Q: What does r²SCAN give for Sr2RhPd3Sb4 in P-4m2?
A: The volume is 23.2 Å3/atom.

As measured, TiS (P63/mmc) has a volume of 15.18 Å³/atom (diffraction).
Q: What does r2SCAN+rVV10 give for TiS in #194?
A: The volume is 14.7 Å3/atom.

Task: estimate the HSE result for Na2Li2SeTe in P4mm.
Answer: volume 22.4 Å3/atom

Task: estimate the r2SCAN+rVV10 result for WIn7Se20 in #1.
Answer: volume 28.0 Å3/atom

Q: What does r²SCAN give for Pt2AgIn2 in P4/mbm?
A: The volume is 18.5 Å3/atom.

Q: What does DFT-LDA give for double perovskite NbScBa2O6?
A: The volume is 13.6 Å3/atom.

Task: estimate the vdW-DF3-opt2 result for Ta2NbTe6 in P-31m.
Answer: volume 26.5 Å3/atom

Task: estimate the DFT-LDA result for NbLaSr2O6 in #12.
Answer: volume 14.5 Å3/atom

Q: What does GGA-PBEsol give for NiVSb in #194?
A: The volume is 14.5 Å3/atom.

Q: What does r²SCAN give for Zn3Ca4 in #166?
A: The volume is 27.8 Å3/atom.

Task: estimate the r2SCAN+U result for Ti3CuLa2Sr2O12 in #123.
Answer: volume 12.7 Å3/atom

Task: estimate the r²SCAN result for Hf6Rb2O13 in #12.
Answer: volume 15.5 Å3/atom